Calculated properties

Q: What does r²SCAN give for CaS$_{2}$Y in P4/mmm?
A: The wavenumber of the lowest-lying optical phonon at the Brillouin zone centre (negative if imaginary) is 122.9 cm-1, the average linear CTE at room temperature is 11.76 ×10⁻⁶ K⁻¹, the CTE perpendicular to c at room temperature is 11.94 ×10⁻⁶ K⁻¹, the α$_{c}$ at room temperature is 11.38 ×10⁻⁶ K⁻¹, the mean Gruneisen parameter ⟨γ⟩ (300 K) is 1.626 and the heat capacity C$_{p}$ at room temperature is 93.68 J/(mol K).

Task: estimate the PBEsol result for As$_{2}$Ga$_{3}$P in Imm2.
Answer: wavenumber of the lowest-lying optical phonon at the Brillouin zone centre (negative if imaginary) 78.67 cm-1, average linear CTE at room temperature 5.757 ×10⁻⁶ K⁻¹, mean Gruneisen parameter ⟨γ⟩ (300 K) 0.739, heat capacity C$_{p}$ at room temperature 137.28 J/(mol K) and entropy at 298.15 K 184.80 J/(mol K)

Q: What does PBEsol give for LuO2 in C2/m?
A: The wavenumber of the lowest-lying optical phonon at the Brillouin zone centre (negative if imaginary) is 102.2 cm-1, the average linear CTE at room temperature is 7.095 ×10⁻⁶ K⁻¹, the mean Gruneisen parameter ⟨γ⟩ (300 K) is 1.329, the heat capacity C$_{p}$ at room temperature is 59.46 J/(mol K) and the entropy at 298.15 K is 62.91 J/(mol K).

Q: What does PET-OMAD-S (machine-learned potential) give for Ag$_{2}$AlGaS$_{4}$ in I$\bar{4}$?
A: The wavenumber of the lowest-lying optical phonon at the Brillouin zone centre (negative if imaginary) is 35.20 cm-1, the average linear CTE at room temperature is 5.049 ×10⁻⁶ K⁻¹, the mean Gruneisen parameter ⟨γ⟩ (300 K) is 0.592, the heat capacity C$_{p}$ at room temperature is 179.52 J/(mol K) and the entropy at 298.15 K is 261.44 J/(mol K).

Q: What does PET-OMAD-S (machine-learned potential) give for LuS$_{2}$Tl in R$\bar{3}$m?
A: The wavenumber of the lowest-lying optical phonon at the Brillouin zone centre (negative if imaginary) is 43.05 cm-1, the average linear CTE at room temperature is 7.821 ×10⁻⁶ K⁻¹, the CTE perpendicular to c at room temperature is 6.361 ×10⁻⁶ K⁻¹, the α$_{c}$ at room temperature is 10.74 ×10⁻⁶ K⁻¹, the mean Gruneisen parameter ⟨γ⟩ (300 K) is 0.666 and the heat capacity C$_{p}$ at room temperature is 96.56 J/(mol K).

Q: What does r²SCAN give for CaHfN2 in R-3m?
A: The wavenumber of the lowest-lying optical phonon at the Brillouin zone centre (negative if imaginary) is 133.3 cm-1, the average linear CTE at room temperature is 8.099 ×10⁻⁶ K⁻¹, the CTE perpendicular to c at room temperature is 8.075 ×10⁻⁶ K⁻¹, the α$_{c}$ at room temperature is 8.147 ×10⁻⁶ K⁻¹, the mean Gruneisen parameter ⟨γ⟩ (300 K) is 1.782 and the heat capacity C$_{p}$ at room temperature is 79.56 J/(mol K).

Q: What does PET-OMAD-S (machine-learned potential) give for CuW$_{2}$ in Fmmm?
A: The wavenumber of the lowest-lying optical phonon at the Brillouin zone centre (negative if imaginary) is 63.25 cm-1, the average linear CTE at room temperature is 8.660 ×10⁻⁶ K⁻¹, the mean Gruneisen parameter ⟨γ⟩ (300 K) is 2.263, the heat capacity C$_{p}$ at room temperature is 72.72 J/(mol K) and the entropy at 298.15 K is 106.08 J/(mol K).

Q: What does r²SCAN give for half-Heusler AsIrTi?
A: The wavenumber of the lowest-lying optical phonon at the Brillouin zone centre (negative if imaginary) is 201.4 cm-1, the average linear CTE at room temperature is 6.503 ×10⁻⁶ K⁻¹, the mean Gruneisen parameter ⟨γ⟩ (300 K) is 1.636, the heat capacity C$_{p}$ at room temperature is 69.45 J/(mol K) and the entropy at 298.15 K is 87.36 J/(mol K).

Q: What does PET-OMAD-S (machine-learned potential) give for O$_{4}$SiSn in Cmmm?
A: The wavenumber of the lowest-lying optical phonon at the Brillouin zone centre (negative if imaginary) is 141.8 cm-1, the average linear CTE at room temperature is 4.463 ×10⁻⁶ K⁻¹, the mean Gruneisen parameter ⟨γ⟩ (300 K) is 1.107, the heat capacity C$_{p}$ at room temperature is 102.66 J/(mol K) and the entropy at 298.15 K is 85.32 J/(mol K).

Task: estimate the PET-OMAD-S (machine-learned potential) result for C$_{2}$NbTi in P$\bar{6}$m2.
Answer: wavenumber of the lowest-lying optical phonon at the Brillouin zone centre (negative if imaginary) 248.1 cm-1, average linear CTE at room temperature 4.050 ×10⁻⁶ K⁻¹, CTE perpendicular to c at room temperature 3.559 ×10⁻⁶ K⁻¹, α$_{c}$ at room temperature 5.031 ×10⁻⁶ K⁻¹, mean Gruneisen parameter ⟨γ⟩ (300 K) 1.076 and heat capacity C$_{p}$ at room temperature 71.80 J/(mol K)

Task: estimate the PBEsol result for GeO$_{2}$ in Pna2$_{1}$.
Answer: wavenumber of the lowest-lying optical phonon at the Brillouin zone centre (negative if imaginary) 81.74 cm-1, average linear CTE at room temperature 7.474 ×10⁻⁶ K⁻¹, mean Gruneisen parameter ⟨γ⟩ (300 K) 0.231, heat capacity C$_{p}$ at room temperature 53.52 J/(mol K) and entropy at 298.15 K 60.96 J/(mol K)
When GeO2 (amorphous) is measured, the linear thermal expansion coefficient is 6 10⁻⁶/K (glass). When GeO2 (hexagonal, P3121) is measured, the heat capacity is 52.1 J/(mol K). When GeO2 (phase not stated) is measured, the standard entropy is 13.21 cal/(mol K) (298 K). When GeO2 (rutile, P42/mnm) is measured, the Grüneisen parameter is 1.166 (293 K, thermal, from Hill average bulk modulus, ultrasonic pulse).

Task: estimate the PET-OMAD-S (machine-learned potential) result for CaO$_{4}$W in P2/c.
Answer: wavenumber of the lowest-lying optical phonon at the Brillouin zone centre (negative if imaginary) 79.71 cm-1, average linear CTE at room temperature 6.715 ×10⁻⁶ K⁻¹, mean Gruneisen parameter ⟨γ⟩ (300 K) 0.532, heat capacity C$_{p}$ at room temperature 113.70 J/(mol K) and entropy at 298.15 K 123.24 J/(mol K)
When CaO4W (I41/a) is measured, the standard entropy is 126.4 J/(mol K) (298.15 K, evaluated compilation). When CaO4W (scheelite, I41/a) is measured, the linear thermal expansion coefficient is 14.1 10⁻⁶/K (polycrystal, 298 to 1123 K, dilatometry). When CaO4W (tetragonal, I41/a) is measured, the Grüneisen parameter is 1.177 (293 K, Hill average of single-crystal elastic constants) and the heat capacity is 110 J/(mol K).

Task: estimate the r²SCAN result for Zr2S in P63/mmc.
Answer: wavenumber of the lowest-lying optical phonon at the Brillouin zone centre (negative if imaginary) 85.89 cm-1, average linear CTE at room temperature 6.587 ×10⁻⁶ K⁻¹, CTE perpendicular to c at room temperature 5.508 ×10⁻⁶ K⁻¹, α$_{c}$ at room temperature 8.745 ×10⁻⁶ K⁻¹, mean Gruneisen parameter ⟨γ⟩ (300 K) 1.299 and heat capacity C$_{p}$ at room temperature 70.17 J/(mol K)

Q: What does PBEsol give for AlN$_{6}$Sc$_{4}$Y in P$\bar{3}$m1?
A: The wavenumber of the lowest-lying optical phonon at the Brillouin zone centre (negative if imaginary) is 108.0 cm-1, the average linear CTE at room temperature is 8.607 ×10⁻⁶ K⁻¹, the mean Gruneisen parameter ⟨γ⟩ (300 K) is 1.889, the heat capacity C$_{p}$ at room temperature is 233.3 J/(mol K) and the entropy at 298.15 K is 202.2 J/(mol K).

Task: estimate the r²SCAN result for PtSi in C2/m.
Answer: wavenumber of the lowest-lying optical phonon at the Brillouin zone centre (negative if imaginary) 87.58 cm-1, average linear CTE at room temperature 6.427 ×10⁻⁶ K⁻¹, mean Gruneisen parameter ⟨γ⟩ (300 K) 1.444, heat capacity C$_{p}$ at room temperature 45.22 J/(mol K) and entropy at 298.15 K 59.92 J/(mol K)
In the lab, PtSi (Pnma) shows a linear thermal expansion coefficient of 14 10⁻⁶/K (298 K).

Q: What does PBEsol give for AsCdSbSn in I2$_{1}$2$_{1}$2$_{1}$?
A: The wavenumber of the lowest-lying optical phonon at the Brillouin zone centre (negative if imaginary) is 33.76 cm-1, the average linear CTE at room temperature is 4.217 ×10⁻⁶ K⁻¹, the mean Gruneisen parameter ⟨γ⟩ (300 K) is 0.472, the heat capacity C$_{p}$ at room temperature is 96.36 J/(mol K) and the entropy at 298.15 K is 172.48 J/(mol K).

Task: estimate the r²SCAN result for Sr2Ir in Fm-3m.
Answer: wavenumber of the lowest-lying optical phonon at the Brillouin zone centre (negative if imaginary) 105.7 cm-1, average linear CTE at room temperature 14.63 ×10⁻⁶ K⁻¹, mean Gruneisen parameter ⟨γ⟩ (300 K) 1.377, heat capacity C$_{p}$ at room temperature 76.47 J/(mol K) and entropy at 298.15 K 143.76 J/(mol K)

Q: What does PBEsol give for ZrPtSi in Pnma?
A: The wavenumber of the lowest-lying optical phonon at the Brillouin zone centre (negative if imaginary) is 80.64 cm-1, the average linear CTE at room temperature is 7.503 ×10⁻⁶ K⁻¹, the mean Gruneisen parameter ⟨γ⟩ (300 K) is 1.937, the heat capacity C$_{p}$ at room temperature is 68.40 J/(mol K) and the entropy at 298.15 K is 86.73 J/(mol K).

Task: estimate the r²SCAN result for AlCu$_{3}$ in Pmmm.
Answer: wavenumber of the lowest-lying optical phonon at the Brillouin zone centre (negative if imaginary) 153.5 cm-1, average linear CTE at room temperature 14.19 ×10⁻⁶ K⁻¹, mean Gruneisen parameter ⟨γ⟩ (300 K) 1.991, heat capacity C$_{p}$ at room temperature 95.52 J/(mol K) and entropy at 298.15 K 123.16 J/(mol K)
Experiment gives AlCu3 (phase not stated) a heat capacity of 97.24 J/(mol K) (290 to 373 K, mean over 17-100 C).

Q: What does r²SCAN give for AlGaInN$_{3}$ in Cm?
A: The wavenumber of the lowest-lying optical phonon at the Brillouin zone centre (negative if imaginary) is 139.6 cm-1, the average linear CTE at room temperature is 3.399 ×10⁻⁶ K⁻¹, the mean Gruneisen parameter ⟨γ⟩ (300 K) is 0.781, the heat capacity C$_{p}$ at room temperature is 104.52 J/(mol K) and the entropy at 298.15 K is 97.38 J/(mol K).

Task: estimate the PET-OMAD-S (machine-learned potential) result for Pd$_{2}$W in Immm.
Answer: wavenumber of the lowest-lying optical phonon at the Brillouin zone centre (negative if imaginary) 121.2 cm-1, average linear CTE at room temperature 7.736 ×10⁻⁶ K⁻¹, mean Gruneisen parameter ⟨γ⟩ (300 K) 2.144, heat capacity C$_{p}$ at room temperature 72.30 J/(mol K) and entropy at 298.15 K 102.09 J/(mol K)

Task: estimate the PBEsol result for Mo$_{2}$NiRu in P4/mmm.
Answer: wavenumber of the lowest-lying optical phonon at the Brillouin zone centre (negative if imaginary) 140.8 cm-1, average linear CTE at room temperature 7.160 ×10⁻⁶ K⁻¹, mean Gruneisen parameter ⟨γ⟩ (300 K) 2.104, heat capacity C$_{p}$ at room temperature 96.48 J/(mol K) and entropy at 298.15 K 120.40 J/(mol K)

Task: estimate the PET-OMAD-S (machine-learned potential) result for V$_{3}$W$_{5}$ in Im$\bar{3}$m.
Answer: wavenumber of the lowest-lying optical phonon at the Brillouin zone centre (negative if imaginary) 144.2 cm-1, average linear CTE at room temperature 5.689 ×10⁻⁶ K⁻¹, mean Gruneisen parameter ⟨γ⟩ (300 K) 1.637, heat capacity C$_{p}$ at room temperature 186.72 J/(mol K) and entropy at 298.15 K 240.56 J/(mol K)

Task: estimate the r²SCAN result for cinnabar-type HgSe.
Answer: wavenumber of the lowest-lying optical phonon at the Brillouin zone centre (negative if imaginary) 29.02 cm-1, average linear CTE at room temperature 24.44 ×10⁻⁶ K⁻¹, CTE perpendicular to c at room temperature 24.27 ×10⁻⁶ K⁻¹, α$_{c}$ at room temperature 24.78 ×10⁻⁶ K⁻¹, mean Gruneisen parameter ⟨γ⟩ (300 K) 0.787 and heat capacity C$_{p}$ at room temperature 49.28 J/(mol K)
In the lab, HgSe (F-43m) shows a Grüneisen parameter of 0.17 (high-temperature value, thermal expansion) and a heat capacity of 49.8 J/(mol K) (300 K). In the lab, HgSe (sphalerite, F-43m) shows a linear thermal expansion coefficient of 5.46 10⁻⁶/K (300 K).